Simulation summary

tetragonal Hf2ZrPd3 (space group #123); DFT-r2SCAN; mean Bader charge (Hf) 1.64 e; mean Bader charge (Zr) 1.38 e; mean Bader charge (Pd) -1.56 e
trigonal La3CuAl2O9 (space group #164); DFT-HSE06; calculated least direct gap 2.65 eV
triclinic C4H6F4Li2N2O11S4 (space group #2), Li 1s level, reference: lithium, in space group 229; DFT-r2SCAN; binding energy from the valence band top 53.23 eV; binding energy shift -1.47 eV; initial state part of the shift -4.76 eV; screening part of the shift 3.28 eV
tetragonal (NH4)4HgBr6 (space group #128); r²SCAN+rVV10; hole mass (in the ab plane) 6.9 m_e; hole mass (along c) 1.5 m_e
monoclinic Ba3Pt2Au4 (space group #12); DFT-r2SCAN; bulk modulus 60 GPa
orthorhombic Hf2Zr2CN (space group #65), (100) slab, film thickness 7.5 Å; DFT-HSE06; calculated band gap 0.0 eV
monoclinic MgMnV2O6 (space group #15); r²SCAN+U; field gradient Vzz (Mg) -0.96 ×10²¹ V/m²; field gradient's asymmetry (Mg) 0.44; quadrupole coupling size (Mg) 4.63 MHz; highest NQR line (Mg) 1.34 MHz; field gradient Vzz (Mn) -2.01 ×10²¹ V/m²; field gradient's asymmetry (Mn) 0.74
tetragonal Gd2MoO6 (space group #142), T = 300 K; DFT-r2SCAN; lattice thermal conductivity (a) 3.2 W/(m K); lattice thermal conductivity (b) 3.2 W/(m K); lattice thermal conductivity (c) 2.0 W/(m K)
stannite-type Cu2HgSiTe4; r²SCAN0; calculated band gap 1.6 eV
rhombohedral Hg3Be2S5 (space group #160); DFT-HSE06; calculated smallest direct gap 1.132 eV
tetragonal La2Pd3AgZn4 (space group #115); DFT-r2SCAN; interband ε2 (3 eV) 8.0; interband ε2 (5 eV) 4.3
cubic TiAl3, -3% [110] uniaxial strain, lateral dimensions fixed; mBEEF; density of states within about 0.2 eV of the Fermi level 0.529 states/eV per atom; mean Fermi velocity 5.395 10⁵ m/s; energy relative to the unstrained cell 11.02 meV/atom; uniaxial stress, positive in tension -7.724 GPa
Ba4Hf3O10 (space group I4/mmm), at 8 GPa; WC; calculated band gap 3.6 eV
triclinic NaBrO2·3H2O (space group #2); r²SCAN+rVV10; bulk over shear modulus 2.27; longitudinal sound speed 3.80 km/s; transverse sound speed 2.00 km/s; mean sound speed 2.24 km/s; Debye temperature 308 K; minimum lattice thermal conductivity 0.93 W/(m K)
tetragonal Ti3WIr2 (space group #123); DFT-r2SCAN; unscreened plasma energy of free electrons 3.85 eV; least unscreened plasma energy over polarisations 2.80 eV; lowest plasmon 13.52 eV; plasmonic quality −ε1/ε2 at 633 nm 0.12; sunlight absorbed by an opaque piece 39 %; daylight through a 10 nm film 18 %
rhombohedral MgZnSeS (space group #160), Cr replacing Mg (CrMg); DFT-HSE06; transition level above valence band (+1/0) 0.57 eV; transition level below conduction band (+1/0) 2.46 eV; transition level above valence band (0/-1) 2.42 eV; transition level below conduction band (0/-1) 0.60 eV
monoclinic GdTi4C2O4 (space group #10), H at an interstitial site (H_i); DFT-r2SCAN; binding energy of one added H atom -1.01 eV; volume that one added H atom takes up 2.2 Å³; change of the cell's net moment with one H atom added -0.40 μB
Hf6NiSb2 (space group P-62m); DFT-r2SCAN; mean Bader charge (Hf) 0.97 e; mean Bader charge (Ni) -2.13 e; mean Bader charge (Sb) -1.84 e
tetragonal ZrPt7Si2 (space group #139); DFT-r2SCAN; unscreened plasma energy of free electrons 4.44 eV; least unscreened plasma energy over polarisations 3.83 eV; lowest plasmon 17.39 eV; sunlight absorbed by an opaque piece 44 %; daylight through a 10 nm film 13 %; width of hyperbolic range 0.00 eV
amorphous In91Si9 oxide; r²SCAN+rVV10 (remark: a learned potential made the glass; this method failed its lab check; its conductivities tend to be low); Allen-Feldman thermal conductivity at 300 K 0.747 W/(m K); thermal diffusivity at 300 K 0.307 mm²/s
CaZrZn (space group I4/mmm); DFT-r2SCAN; plasma frequency 3.10 eV; rms Fermi velocity 3.65 ×10⁵ m/s; resistivity times mean free path 20.8 ×10⁻¹⁶ Ω m²; lowest plasma frequency 1.38 eV; highest plasma frequency 3.67 eV; resistivity times mean free path along best axis 15.0 ×10⁻¹⁶ Ω m²
Co2Si(001) on Ag(110); r²SCAN+rVV10; work of separation 2.36 J/m²; shortest distance across 2.44 Å; contact potential 0.461 eV
monoclinic BaRuCoO5 (space group #15); DFT-r2SCAN (remark: doubtful); shortest distance between two atoms 1.846 Å
trigonal CsNa(NH2)2 (space group #154); DFT-r2SCAN; electrons per atom (filled shells, Cs 5p) 5.9; band centre from the valence band top (filled shells, Cs 5p) -8.38 eV; electrons per atom (filled shells, N 2p) 4.5; band centre from the valence band top (filled shells, N 2p) -2.38 eV; electrons per atom (filled shells, H 1s) 0.4; band centre from the valence band top (filled shells, H 1s) -5.60 eV
Y3ScRh4 (space group P4/mmm); DFT-r2SCAN; shear modulus 40.0 GPa; Young's modulus 108 GPa; Poisson ratio 0.35; density 7.87 g/cm³; hydrostatic bulk modulus 123 GPa; universal anisotropy index 0.07
Ca4Ta6O19 (space group I23), holes; HSE06 + SOC; highest power factor over relaxation time (300 K) 14 ×10¹⁰ W/(m K² s); highest power factor over relaxation time (600 K) 16 ×10¹⁰ W/(m K² s); highest power factor over relaxation time (900 K) 16 ×10¹⁰ W/(m K² s)
trigonal LuScSb2 (space group #164), (10-11) slab; r²SCAN+rVV10; surface energy 1.2 J/m²
triclinic AgNi(SO4)F (space group #2); r²SCAN+U; shear modulus 27.0 GPa; Young's modulus 71.1 GPa; Poisson ratio 0.32; density 4.97 g/cm³; hydrostatic bulk modulus 50.8 GPa; universal anisotropy index 2.9
cubic ThO2 (space group #225), with r2SCAN cell and atomic positions; LC-ωPBE; calculated band gap 11.6 eV [expt.: band gap 5.4 eV (fluorite (cubic), single crystal, spectroscopic ellipsometry)]
trigonal NaLiZnS2 (space group #156), (10-12) slab; r²SCAN+rVV10; surface energy 0.6 J/m²
CaGa2O4 (space group Fd-3m), at 300 K; DFT-r2SCAN; median free path (heat carriers) 35 nm; median speed (heat carriers) 3.8 km/s; median lifetime (heat carriers) 7.6 ps
rhombohedral Sr2SbI (space group #166); r²SCAN + SOC; valence spin splitting 0.00 meV; valence spin splitting coefficient α 0.00 eV Å; conduction spin splitting 0.00 meV; conduction spin splitting coefficient α 0.00 eV Å